Computed values

Task: estimate the PBEsol+DMFT result for Ta2NbRe (Fm-3m).
Answer: γ 7.828 mJ/(mol K²)

Task: estimate the PBEsol+DMFT result for W2VSe4Te2 (P3m1).
Answer: γ 25.236 mJ/(mol K²)

Q: What does r²SCAN give for AuGaGe (F-43m)?
A: The E above hull is 128 meV/atom, the cohesive energy per atom is 3.40 eV per atom, the N(EF) is 0.28 per eV per atom, the band-structure Sommerfeld coefficient γ_band is 1.98 mJ/(mol K²), the crystallographic density Dx is 9.63 g cm⁻³ and the ΔHf (incl. SOC) is -0.044 eV per atom.

Q: What does r²SCAN give for ScAlO3 (R3c)?
A: The mean linear thermal expansivity at 300 K is 5.231 10⁻⁶/K, the Grüneisen γ(300 K) is 0.986, the heat capacity at 300 K under constant pressure is 87.60 J/(mol K) and the S at 298.15 K is 66.25 J/(mol K).
In the lab, ScAlO3 (Pnma) shows a linear thermal expansion coefficient of 9 10⁻⁶/K (283 to 1373 K, high-temperature X-ray powder diffraction).

Task: estimate the PBEsol+DMFT result for NiSn (P63/mmc).
Answer: γ 2.950 mJ/(mol K²)

Q: What does r2SCAN+rVV10 give for LaCePt2Sb2 (P3m1)?
A: The E above hull is 6 meV/atom, the cohesive energy per atom is 5.67 eV per atom, the N(EF) is 0.16 per eV per atom, the band-structure Sommerfeld coefficient γ_band is 2.28 mJ/(mol K²), the crystallographic density Dx is 10.21 g cm⁻³ and the ΔHf (incl. SOC) is -1.250 eV per atom.

Task: estimate the PBEsol+DMFT result for PdAg2O (Cmcm).
Answer: γ 2.760 mJ/(mol K²)

Q: What does r²SCAN give for CaCd3F8 (Pm-3m)?
A: The mean linear thermal expansivity at 300 K is 15.93 10⁻⁶/K, the Grüneisen γ(300 K) is 1.868, the heat capacity at 300 K under constant pressure is 272.5 J/(mol K) and the S at 298.15 K is 307.7 J/(mol K).

Task: estimate the r²SCAN result for La2Pd3Zn5 (Ibam).
Answer: E above hull 32 meV/atom, cohesive energy per atom 3.35 eV per atom, N(EF) 0.48 per eV per atom, band-structure Sommerfeld coefficient γ_band 11.2 mJ/(mol K²) and crystallographic density Dx 7.94 g cm⁻³

Task: estimate the PBEsol+DMFT result for Ni7Sn3 (C2/m).
Answer: γ 18.07 mJ/(mol K²)

Q: What does r2SCAN+U give for iron(III) tantalate (FeTaO4) (Pbcn)?
A: The molar heat capacity at constant volume at 50 K is 13.8 J/(mol K), the molar heat capacity at constant volume at 100 K is 42.6 J/(mol K), the molar heat capacity at constant volume at 200 K is 88.2 J/(mol K), the molar heat capacity at constant volume at 298 K is 112.8 J/(mol K), the molar heat capacity at constant volume at 600 K is 138.0 J/(mol K) and the molar heat capacity at constant volume at 1000 K is 145.2 J/(mol K).

Q: What does PBEsol+DMFT give for Nb2GeSe2 (R-3m)?
A: The γ is 7.185 mJ/(mol K²).

Q: What does PET-MAD, harmonic, at constant volume, on a structure that the potential relaxed and DFT didn't give for NiRh2Sb3 (P63/mmc)?
A: The harmonic vibrational heat capacity at T = 298 K using a machine-learning force field (MLFF) is 144.0 J/(mol K).

Task: estimate the PET-OMAD-S (machine-learned potential) result for zircon-type YAsO4 (I41/amd).
Answer: mean linear thermal expansivity at 300 K 3.939 10⁻⁶/K, Grüneisen γ(300 K) 0.653, heat capacity at 300 K under constant pressure 112.08 J/(mol K) and S at 298.15 K 115.74 J/(mol K)
When YAsO4 (I41/amd) is measured, the heat capacity is 120.75 J/(mol K) (single crystal, 298.15 K).

Q: What does r²SCAN give for Li2PaNpS4 (P2/m)?
A: The E above hull is 52 meV/atom, the cohesive energy per atom is 5.00 eV per atom, the N(EF) is 0.36 per eV per atom, the band-structure Sommerfeld coefficient γ_band is 6.72 mJ/(mol K²), the crystallographic density Dx is 6.03 g cm⁻³ and the ΔHf (incl. SOC) is -1.768 eV per atom.

Q: What does r²SCAN give for MnAgZn (P4/nmm)?
A: The E above hull is 34 meV/atom, the cohesive energy per atom is 2.56 eV per atom, the N(EF) is 0.41 per eV per atom, the band-structure Sommerfeld coefficient γ_band is 2.88 mJ/(mol K²) and the crystallographic density Dx is 8.27 g cm⁻³.